We ran DFT (r2SCAN) on SrCaSn2TeS3 (Pm) (remark: without LO-TO splitting) and found that its maximum zone-center phonon frequency (no LO-TO splitting) is 258 cm⁻¹.

When orthorhombic Rb2VCl3F (Immm) is calculated with hybrid DFT (HSE06) (remark: not the ground state; without LO-TO splitting), the maximum zone-center phonon frequency (no LO-TO splitting) is 340 cm⁻¹.

We ran hybrid DFT (HSE06) on cubic Mn2CoGa (F-43m) ((111) in-plane biaxial strain of +2.4%) (remark: doubtful; without LO-TO splitting) and found that its maximum zone-center phonon frequency (no LO-TO splitting) is 240 cm⁻¹.

When monoclinic AgBi2Se3Cl (P2_1/m) is calculated with r²SCAN+rVV10 (remark: without LO-TO splitting), the maximum zone-center phonon frequency (no LO-TO splitting) is 196 cm⁻¹.

When CsNiH (Cmcm) (on the lattice of FrNiH) is calculated with hybrid DFT (HSE06) (remark: without LO-TO splitting), the maximum zone-center phonon frequency (no LO-TO splitting) is 1531 cm⁻¹.

We ran DFT (PBEsol) on SnGe5 (P3m1) (at 3 GPa) (remark: without LO-TO splitting) and found that its maximum zone-center phonon frequency (no LO-TO splitting) is 287 cm⁻¹.

We ran DFT (r2SCAN) on rhombohedral tribarium diarsenate (R-3m) (remark: without LO-TO splitting) and found that its maximum zone-center phonon frequency (no LO-TO splitting) is 836 cm⁻¹.

When Cr(SO4)F (P-1) is calculated with r²SCAN+U (remark: without LO-TO splitting), the maximum zone-center phonon frequency (no LO-TO splitting) is 1196 cm⁻¹.

When rhombohedral BaMgAuZn (R3m) is calculated with DFT (PBEsol) (remark: without LO-TO splitting), the maximum zone-center phonon frequency (no LO-TO splitting) is 274 cm⁻¹.

We ran MACE-MPA-0 (machine-learned potential) on triclinic K2Sn2Se5O (P1) (remark: without LO-TO splitting) and found that its maximum zone-center phonon frequency (no LO-TO splitting) is 495 cm⁻¹.

As measured, ZnMn2O4 (I41/amd) has a highest zone-centre phonon of 679 cm⁻¹ (tetragonal spinel, ceramic, 300 K, micro-Raman scattering). When ZnMn2O4 (I41/amd) is calculated with DFT-LDA (remark: without LO-TO splitting), the maximum zone-center phonon frequency (no LO-TO splitting) is 700 cm⁻¹.

When unstrained In2Si2O7 (C2/m) is measured, the highest zone-centre phonon is 1175 cm⁻¹ (infrared spectroscopy). When In2Si2O7 (C2/m) (-1% uniaxial strain along [001]) is calculated with DFT (r2SCAN) (remark: without LO-TO splitting), the maximum zone-center phonon frequency (no LO-TO splitting) is 1158 cm⁻¹.

We ran DFT (PBEsol) on tetragonal NaGaPbO4 (I-4) (remark: without LO-TO splitting) and found that its maximum zone-center phonon frequency (no LO-TO splitting) is 669 cm⁻¹.

When hexagonal La2Pd2GeAs (P-6m2) (2 GPa) is calculated with hybrid DFT (HSE06) (remark: without LO-TO splitting), the maximum zone-center phonon frequency (no LO-TO splitting) is 213 cm⁻¹.

Experimentally, NaAlH4 (I41/a) has a highest zone-centre phonon of 1762 cm⁻¹ (Raman). When α-sodium aluminium hydride is calculated with DFT (r2SCAN) (remark: without LO-TO splitting), the maximum zone-center phonon frequency (no LO-TO splitting) is 1814 cm⁻¹.

When orthorhombic InAlPBi (P222_1) is calculated with PET-OMAD-S (machine-learned potential) (remark: without LO-TO splitting), the maximum zone-center phonon frequency (no LO-TO splitting) is 370 cm⁻¹.